DFT results

We ran DFT-r2SCAN on CuMgO6Se2 [C2/m, #12] and found that its calculated energy band gap is 1.77 eV. We ran DFT-r2SCAN on Cu2Sb-type manganese aluminum germanide (under biaxial strain of -2% in the (110) plane) and found that its calculated energy band gap is 0.00 eV. Experimentally, unstrained MnAlGe (P4/nmm) has a band gap of 0 eV (metallic, no gap). We ran DFT-HSE06 on corundum-type In2O3 [R-3c] and found that its calculated energy band gap is 2.76 eV. Experimentally, it has an optical gap of 3.7 eV (corundum (α)). When CsRbLi2SiO4 [P-1] is calculated with mBJ, the calculated energy band gap is 6.46 eV. When CrLaO8P2 [P-3, #147] is calculated with DFT-HSE06, the calculated energy band gap is 5.40 eV. We ran DFT-HSE06 on Al16Ga7In8O48Ru [C2, #5] and found that its calculated energy band gap is 2.24 eV. We ran DD-RSH-CAM on sinhalite (AlBMgO4) and found that its calculated energy band gap is 10.56 eV. When EuFeOSe [Cmc21, #36] is calculated with DFT-r2SCAN, the calculated energy band gap is 0.28 eV. We ran DFT-HSE06 on Cs2PdSe2 [Immm, #71] and found that its calculated energy band gap is 1.89 eV. We ran r2SCAN+U on MgNi2O4 [I41/amd, #141] and found that its calculated energy band gap is 0.24 eV. When FeClF6 [P21] is calculated with DFT-HSE06, the calculated energy band gap is 5.05 eV. When CaF6Sr2 [Immm, #71] is calculated with r2SCAN+rVV10, the calculated energy band gap is 7.57 eV. When GdZnSi [P-6m2] is calculated with DFT-r2SCAN, the calculated energy band gap is 0.00 eV. When GeSSeSn [Pmm2, #25] is calculated with rVV10, the calculated energy band gap is 0.51 eV. When Al2CoCu3O6 [C2/m, #12] is calculated with DFT-HSE06, the calculated energy band gap is 2.92 eV. We ran DFT-HSE06 on GdH3Lu2O3 [P-6, #174] and found that its calculated energy band gap is 4.62 eV.